Crystal & Space group & Case & Theory & Remark & Result & lab value \\
\hline
copper(II) molybdate-III & - & - & DFT (r2SCAN) & - & formation enthalpy -1.65 eV/atom & formation enthalpy = -225 kcal/mol (298 K) \\
chalcopyrite cadmium silicon diphosphide & - & - & r²SCAN+D3(BJ) & - & computed electronic band gap 1.57 eV & band gap = 2.2 eV \\
Cu2SbCl6 & C2 & - & r²SCAN+U+rVV10 & - & computed smallest valence-to-conduction band separation at the same k-point 0.26 eV; computed band-gap energy (incl. SOC) 0.24 eV & - \\
C5H3BrO2 & Pna21 & - & r²SCAN+rVV10 & - & ΔE(VB1–VB2) 0.00 eV & - \\
AlTa4C3 MAX phase & - & (10-11)-oriented surface, terminated by C (out of TaC) over C, C, Ta, Ta (out of TaC) and Ta & DFT (r2SCAN) & - & workfunction 5.07 eV & - \\
Al2Fe2YC & P4/mmm & - & DFT (r2SCAN) & - & incompressibility 126 GPa & - \\
AuAgF5 & P-1 & (011)-oriented surface, terminated by F over F and AgAuF & DFT (r2SCAN) & - & F surface-atom displacement along the outward normal, referenced to the slab center -0.05 angstrom & - \\
CuPS3 & P42/mnm & +1.2% strain applied along the [001] axis & DFT (r2SCAN) & - & frequency of the lowest Γ-point optical mode (negative values denote imaginary frequencies) 42.69 cm-1; average high-frequency dielectric constant 6.545; long-wavelength refractive index n∞ averaged over polarisation directions 2.558 & - \\
MnPd14Sn & P4/mmm & - & DFT (r2SCAN) & metallic, and in good metals electrons carry most of the heat & ratio of bulk modulus to shear modulus 3.62; longitudinal sound velocity 4.59 km/s; transverse speed of sound 2.06 km/s; average sound speed v_avg 2.32 km/s; Debye characteristic temperature 280 K; κph,min 0.79 W m⁻¹ K⁻¹ & - \\
Ca2SrBa3Te6 & C2/m & - & HSE06 + spin-orbit coupling & - & ratio of electrical conductivity to relaxation time at 900 K without doping 4.4e-05 ×10¹⁸ per Ω m s & - \\
MgTa2O6 & P42/mnm & - & DFT (r2SCAN) & - & Vzz at the Mg nucleus 0.49 ×10²¹ V/m²; EFG asymmetry parameter η at the Mg site 0.82; Mg quadrupolar coupling constant CQ (absolute value) 2.37 MHz; highest nuclear quadrupole resonance frequency of magnesium 0.645 MHz; Vzz at the Ta nucleus -10.5 ×10²¹ V/m²; EFG asymmetry parameter η at the Ta site 0.98 & - \\
In8Ag8Te7Se8Cl & C2 & - & DFT (PBEsol) & - & atomic volume 30.2 Å3/atom & - \\
Ga4Cu8Mn2TiHf & I4/mmm & - & GAM & doubtful: it includes the strain energy of another functional's geometry & formation enthalpy -0.25 eV/atom & - \\
Tm3PrS6 & P21/m & - & DFT (r2SCAN) & - & average energy of the polar longitudinal-optic modes 38 meV & - \\
Au4SrSb & F-43m & - & DFT (PBEsol) & - & formation enthalpy -0.41 eV/atom & - \\
β-NaFeO2-type zinc germanium dinitride & - & (001) plane strained biaxially by +0.75% & DFT (PBEsol) & - & frequency of the lowest Γ-point optical mode (negative values denote imaginary frequencies) 126.5 cm-1; average high-frequency dielectric constant 6.104; long-wavelength refractive index n∞ averaged over polarisation directions 2.471 & ZnGeN2 (Pna21): refractive index = 2.34 (film, at 632.8 nm, in the basal plane, TM guided mode, assumed to be n_y) \\